Simulation summary

With r2SCAN+rVV10, we obtain for hexagonal WS₂(0001)/orthorhombic CuSbS₂(001) a W_sep of 0.293 J/m^2, a shortest distance across the interface of 3.38 angstrom and an interface dipole (ID) of 0.121 eV.
With r2SCAN, we obtain for monoclinic Ca₂Zn₂As₃ (C2/m) an rms displacement u_rms of As along [100] at T = 298 K of 0.091 angstrom, a r.m.s. amplitude of vibration of arsenic parallel to the b axis at 298 K of 0.092 angstrom and an rms displacement of As along c at 298 K of 0.087 angstrom.
With r2SCAN+rVV10, we obtain for tetragonal C₂₈H₃₂ClCuN₈S₄ (I4̄) a mean atomic volume of 10.8 Å^3/atom.
With HSE06+SOC, we obtain for free holes in trigonal Sr₅Ta₄O₁₅ (P3̄m1) a Seebeck coefficient α for a doping density of 1e+18/cm³ at 600 K of 658 uV/K, a Seebeck coefficient α for a doping density of 1e+19/cm³ at 600 K of 460 uV/K, a Seebeck coefficient α for a doping density of 1e+20/cm³ at 600 K of 266 uV/K and a Seebeck coefficient α for a doping density of 1e+21/cm³ at 600 K of 110 uV/K.
Calculations on Si vacancy migration in C40 VSi₂ (P6₄22) (path: the easiest) with r2SCAN on a learned potential's paths yield an activation energy for migration of 0.63 eV.
With r2SCAN+rVV10, we obtain for triclinic C₁₈H₁₀Cl₈CuF₄N₂S₂ (P1̄) a mean Bader basin volume V_Bader of F of 15.4 Å³.
With r2SCAN, we obtain for cubic BaLa₂O₄ (Fd3̄m) a high-frequency dielectric constant ε∞ of 3.71, an ionic dielectric constant of 14.6, a RI of 1.93, an optical anisotropy Δn of 0.000, a reflectivity below the band gap of 0.100 and an αe of 16.4 Å³ per formula unit.
Calculations on hexagonal Ba₂Cu₂PAs (P6̄m2) (biaxial ε∥ = +3%, (101̄0) plane) with PBEsol yield a density of states N(E) averaged over approximately EF ± 0.2 eV of 0.199 states/eV per atom, a ΔE vs. the undeformed cell of 14.91 meV per atom and a mean biaxial stress (tension positive) of 3.384 GPa.
Calculations on Cr2Rh3Pt4 (C2/m) with r2SCAN yield a Cr 3d contribution to N(EF) in states per eV per Cr atom of 1.02, a Rh 4d contribution to N(EF) in states per eV per Rh atom of 1.39 and a Pt 5d contribution to N(EF) in states per eV per Pt atom of 0.79.
Calculations on tetragonal MgCrIn₅ (P4/mmm) with r2SCAN+SOC yield a magnetocrystalline anisotropy constant of 0.039 MJ/m³, a magnetocrystalline anisotropy energy of 0.041 meV per magnetic atom and a magnetization due to electron spin of 0.27 T.
With r2SCAN+U, we obtain for tetragonal ZnPaMo₂O₈ (I4̄) a valence band effective density of states Nv at 300 K of 2.5e+19 per cm³, a VB1–VB2 splitting in the spin channel of the VBM of 0.33 eV and a separation of the valence-band edges of the two spin channels of 1.70 eV.
With r2SCAN+rVV10 and r2SCAN, we obtain for monoclinic BaAg₂GeSe₂S₂ (C2) (remark: signs depend on the cell's orientation) an e14 of -0.02 C m⁻², an e16 of -0.04 C m⁻², an e21 of -0.21 C m⁻², an e22 of 0.03 C m⁻², an e23 of 0.09 C m⁻² and an e25 of -0.05 C m⁻².
Calculations on orthorhombic MgZn₅Te₆ (Pmm2) with PBEsol yield a lowest optical phonon frequency at Γ (imaginary shown as negative) of 33.91 cm⁻¹, an orientationally averaged electronic relative permittivity εr,∞ of 8.394, a mean phonon thermal conductivity κph at a temperature of 300 K of 12.17 W m⁻¹ K⁻¹, an average lattice thermal conductivity of the isotopically pure crystal at 300 K of 12.52 W m⁻¹ K⁻¹ and a long-wavelength refractive index n∞ averaged over polarisation directions of 2.897.
Calculations on vanadium on the Zn site in monoclinic Cu₂ZnSiTe₂S₂ (C2) with r2SCAN with HSE06 band edges yield a number of unpaired spins in charge state +1 of 2 and a number of unpaired spins in charge state 0 of 3.
With r2SCAN, we obtain for trigonal B₂P₂O₇F₂ (P3) an ε(0) of 4.4.
With r2SCAN, we obtain for monoclinic Pd₃Au₂Al₄ (C2/m) a Pd 4d contribution to N(EF) in states per eV per Pd atom of 0.16, an Au 5d contribution to N(EF) in states per eV per Au atom of 0.061 and an Al 3p contribution to N(EF) in states per eV per Al atom of 0.23.
Calculations on amorphous Hf52Zr37Al11 oxide with r2SCAN+rVV10 (remark: a learned potential made the glass) yield a material density of 7.499 g/cc, a modulus of elasticity in tension of 137.650 GPa, a ⟨CN_cation⟩ of 6.292, a mean nearest-neighbour bond distance of 2.093 angstrom and a formation energy per atom of -3.646 eV per atom.
With r2SCAN+U, we obtain for WO3 (Cc) a formation enthalpy of -2.17 eV per atom. In the lab, WO3 (P21/c) shows a formation enthalpy of -842.9 kJ/mol, or -2.184 eV/atom.
With r2SCAN, we obtain for tetragonal WRh₃Ga₂ (P4/mmm) a Ga 4p orbital occupancy per atom of 2.1 and an occupied Ga 4p band center relative to the Fermi level of -4.82 eV.
Calculations on BaLuCo4O7 (Pna21) with r2SCAN+U yield an elastic tensor component C11 of 195 GPa, an elastic tensor component C12 of 107 GPa, an elastic tensor component C13 of 92.0 GPa, an elastic tensor component C22 of 178 GPa, an elastic tensor component C23 of 95.1 GPa and an elastic tensor component C33 of 188 GPa.
With r2SCAN, we obtain for Ti3AuN (Cmcm) an interband part of Im ε(ω) at a photon energy of 0.5 eV of 48, an interband part of Im ε(ω) at a photon energy of 0.75 eV of 42, an interband part of Im ε(ω) at a photon energy of 1 eV of 37, an interband part of Im ε(ω) at a photon energy of 1.25 eV of 26, an interband part of Im ε(ω) at a photon energy of 1.5 eV of 29 and an interband part of Im ε(ω) at a photon energy of 2 eV of 23.
Calculations on monoclinic HgGa₂Br₈ (C2/m) with r2SCAN+rVV10 shifted to the HSE06 gap yield a photon energy hν at the 1 per micron onset of direct absorption of 3.35 eV, a calculated energy difference ΔE (absorption onset minus band gap) of 0.14 eV, a photon energy hν at the 10 per micron onset of direct absorption of 3.70 eV, a coefficient of direct absorption for 589 nm light of 0.00 per μm and a limiting efficiency of a 0.5-micrometre-thick solar cell based on the direct absorption spectrum of 2.0 %.
Calculations on cubic NiPdCuZn (F4̄3m) with r2SCAN yield an interband part of Im ε(ω) at a photon energy of 0.5 eV of 20, an interband part of Im ε(ω) at a photon energy of 0.75 eV of 42, an interband part of Im ε(ω) at a photon energy of 1 eV of 41, an interband part of Im ε(ω) at a photon energy of 1.25 eV of 30, an interband part of Im ε(ω) at a photon energy of 1.5 eV of 23 and an interband part of Im ε(ω) at a photon energy of 2 eV of 21.
Calculations on monoclinic Na₃Ca₂RuO₆ (C2/m) with HSE06 yield a calculated energy band gap of 3.04 eV.
Calculations on C on the O site neighboring N on the O site in β-Ga₂O₃ with HSE06 yield a pairing energy (positive if bound) for Fermi energy at mid-gap of 2.51 eV, a pairing energy (positive if bound) for Fermi energy at the conduction band edge of 1.14 eV and a pairing energy (positive if bound) for neutral defects of 1.92 eV.
With r2SCAN, we obtain for La2Pt3As (Fmmm) a formation enthalpy of -1.27 eV per atom.
Calculations on tetragonal Hf₂ZrInC (P4/mmm) with PET-OMat-S (machine-learned potential) yield a lowest optical phonon frequency at Γ (imaginary shown as negative) of 120.1 cm⁻¹.
Calculations on trigonal Rb₂PdC₂ (P3̄m1) (T/K = 300) with r2SCAN yield a median velocity of phonons carrying heat along the worst-conducting direction of 1.3 km/s and a median relaxation time of heat-carrying phonons along the lowest-κ direction of 7.4 ps.
With r2SCAN, we obtain for monoclinic ScPd₆Sn₂ (C2/m) a ⟨q_Bader⟩(Sc) of 1.61 e, a ⟨q_Bader⟩(Pd) of -0.46 e and a ⟨q_Bader⟩(Sn) of 0.56 e.
Calculations on rhombohedral Ca₂AtBr₃ (R3̄m) with r2SCAN+rVV10 shifted to the HSE06 gap yield a photon energy hν at the 1 per micron onset of direct absorption of 4.81 eV, a calculated energy difference ΔE (absorption onset minus band gap) of 0.09 eV, a photon energy hν at the 10 per micron onset of direct absorption of 5.39 eV, a coefficient of direct absorption for 589 nm light of 0.00 per μm and a limiting efficiency of a 0.5-micrometre-thick solar cell based on the direct absorption spectrum of 0.0 %.
With PBEsol+DMFT, we obtain for WIrCoCu (F-43m) (at 6 GPa) a highest long-lived on-site d-electron moment in the paramagnetic (PM) phase of 0.631 μ_B, a largest unscreened (instantaneous) d-shell local moment of 1.526 μ_B and a quasiparticle mass renormalization of 1.718.
With r2SCAN+rVV10, we obtain for Si-Ca-O-N glass (cation ratio Si:Ca = 63:37, N/(N+O) = 0.48) (remark: a learned potential made the glass) a harmonic lattice specific heat CV at 500 K of 0.904 J/(g K) and a harmonic lattice specific heat CV at 600 K of 0.954 J/(g K).